formula & method & unit cell volume [Å³] \\
\hline
GaPO4 (P3121, Z = 3, 173 K, diffraction) & experiment & 226.9 \\
C11H12N2O5 (P1, Z = 1, 150 K, diffraction) & experiment & 287.8 \\
CdTe (zincblende, F-43m, Z = 4, 300 K) & experiment & 272.6 \\
RhPb (CoSn type, P6/mmm, 6 atoms per cell, X-ray diffraction) & experiment & 123.6 \\
CuH6C4N3 (I-42d, 112 atoms per cell, 293 K, diffraction) & experiment & 1040 \\
BaFe(CO3)2 (R-3m, hexagonal axes, 30 atoms per cell, X-ray diffraction) & experiment & 377.8 \\
Ca2Sb2O7 (pyrochlore, Fd-3m, Z = 8) & experiment & 1099 \\
Mg12Pr (β, tetragonal, I4/mmm, Z = 2, precipitate in aged Mg alloy) & experiment & 639.4 \\
CuGaSe2 (chalcopyrite, I-42d, 16 atoms per cell, X-ray diffraction) & experiment & 347.4 \\
Pt2In3 (D5_13, P-3m1, 5 atoms per cell) & experiment & 97.92 \\
In3Ir (Pnma, 16 atoms per cell, single crystal, 295 K, single-crystal X-ray diffraction) & experiment & 329.3 \\
Nb8Cu2O21 (C2/m, Z = 2, 223 K, diffraction) & experiment & 678.1 \\
LaVO3 (Pnma, Z = 4, diffraction) & experiment & 242.2 \\
KZn4B3O9 (P2/c, 34 atoms per cell, diffraction) & experiment & 431.7 \\
PbS (Fm-3m, Z = 4, synchrotron X-ray powder diffraction) & experiment & 210.2 \\
Cs2RbYF6 (Fm-3m, Z = 4, diffraction) & experiment & 891.7 \\
Ba3NaNbO6 (R-3c, hexagonal axes, Z = 6, Guinier-Simon X-ray powder diffraction) & experiment & 1091 \\
BN (wurtzite, P63mc, 4 atoms per cell) & experiment & 24.01 \\
Cs2SnSe3 (C2/m, 24 atoms per cell, diffraction) & experiment & 988.7 \\
Bi2Se3 (Pnma, 20 atoms per cell, diffraction) & experiment & 562.2 \\
UGePt (Imm2, Z = 4, diffraction) & experiment & 233.9 \\
C9H10 (P-1, 76 atoms per cell, 291 K, diffraction) & experiment & 701 \\
RbNiF3 (cubic perovskite, Pm-3m, Z = 1, metastable high-pressure phase) & experiment & 67.77 \\
TiO2 (hollandite TiO2(H), I4/m, Z = 8) & experiment & 306.6 \\